{"formula": "triclinic CdIn₂TeSSe₂", "sg": "No. 1", "xc": "PBEsol", "formation energy per atom [eV/atom]": -0.49}
{"formula": "D024 HfPd3", "sg": "P63/mmc", "xc": "r2SCAN", "formation energy per atom [eV/atom]": -0.88, "lab value": "formation enthalpy = -354 kJ/mol"}
{"formula": "monoclinic Li₃WO₄", "sg": "No. 13", "xc": "r2SCAN", "formation energy per atom [eV/atom]": -2.26}
{"formula": "Mn3GaN", "sg": "Pm-3m", "xc": "r2SCAN", "formation energy per atom [eV/atom]": -0.41}
{"formula": "Na5Ca7Co4N12", "sg": "Pm", "xc": "PBEsol", "formation energy per atom [eV/atom]": -0.45}
{"formula": "monoclinic MnGaP₂O₈", "sg": "No. 5", "xc": "r2SCAN+rVV10", "formation energy per atom [eV/atom]": -2.28}
{"formula": "Sr6La3Cu3Ti3O20", "sg": "Cm", "xc": "r2SCAN", "formation energy per atom [eV/atom]": -2.94}
{"formula": "Pd2MnSn", "sg": "Fm-3m", "xc": "PBE", "formation energy per atom [eV/atom]": -0.38}
{"formula": "triclinic Mn₂FePtNi₆Pd₂", "sg": "No. 1", "xc": "r2SCAN", "formation energy per atom [eV/atom]": -0.22}
{"formula": "monoclinic Rb₃YU₂S₆", "sg": "No. 12", "xc": "r2SCAN+rVV10", "formation energy per atom [eV/atom]": -1.89}
{"formula": "Cs3RhF6", "sg": "R-3", "xc": "BLYP", "remark": "doubtful: it includes the strain energy of another functional's geometry", "formation energy per atom [eV/atom]": -2.45}
{"formula": "Mg2ZnBN3", "sg": "P63/mmc", "xc": "r2SCAN", "formation energy per atom [eV/atom]": -0.88}
{"formula": "VMoRhIr", "sg": "Pmmm", "xc": "r2SCAN", "formation energy per atom [eV/atom]": -0.36}
{"formula": "monoclinic CsNaCdO₂", "sg": "No. 12", "xc": "PBEsol", "formation energy per atom [eV/atom]": -1.17}
{"formula": "orthorhombic NaB₁₅", "sg": "No. 74", "xc": "vdW-DF3-opt2", "formation energy per atom [eV/atom]": -0.06}
{"formula": "trigonal Li₆CeU₂N₆", "sg": "No. 147", "xc": "r2SCAN", "formation energy per atom [eV/atom]": -1.15}
{"formula": "triclinic Pd₃InP", "sg": "No. 1", "xc": "r2SCAN", "formation energy per atom [eV/atom]": -0.49}
{"formula": "K2Zn3Se4", "sg": "Ibam", "xc": "r2SCAN", "formation energy per atom [eV/atom]": -1.07}
{"formula": "hexagonal BaNi₉As₅", "sg": "No. 194", "xc": "r2SCAN", "formation energy per atom [eV/atom]": -0.48}
{"formula": "tetragonal Pd₂Cu₃Ag", "sg": "No. 123", "xc": "r2SCAN", "formation energy per atom [eV/atom]": -0.07}
{"formula": "trigonal ZrW₂O₈", "sg": "No. 164", "xc": "LDA", "remark": "doubtful: it includes the strain energy of another functional's geometry", "formation energy per atom [eV/atom]": -2.69}
{"formula": "monoclinic SrIr₃P₂", "sg": "No. 12", "xc": "r2SCAN", "formation energy per atom [eV/atom]": -0.73}
{"formula": "rock-salt CaSe", "xc": "HSE06+D3", "formation energy per atom [eV/atom]": -2.34, "lab value": "formation enthalpy = -368.2 kJ/mol (single crystal, 298 K)"}
{"formula": "tetragonal Mo₄Re", "sg": "No. 87", "xc": "PET-OMat-S (machine-learned potential)", "formation energy per atom [eV/atom]": 0.02}